Formula  Symmetry  Functional  Result  experiment
Na4CuSc2In3ZrS12  P2/m, No. 10  r2SCAN+rVV10  density 3.78 g/cm³; energy above competing phases 25 meV/atom; cohesive energy 4.37 eV/atom  -
C20H22Mo2N2O8  P-1, No. 2  r2SCAN+rVV10  mean Bader basin volume (N) 13.8 Å³; mean Bader basin volume (H) 6.2 Å³; mean Bader basin volume (Mo) 13.5 Å³; mean Bader basin volume (C) 9.6 Å³; mean Bader basin volume (O) 15.7 Å³  -
SbP2O7  P21/c  DFT-r2SCAN  energy above hull 0.0 meV/atom; cohesive energy 4.97 eV/atom; density 3.69 g/cm³; formation energy with spin-orbit coupling -2.049 eV/atom  -
L21 NdCu2In  -  DFT-r2SCAN  volume 19.1 Å³ per atom  volume = 19.10 Å³/atom (diffraction)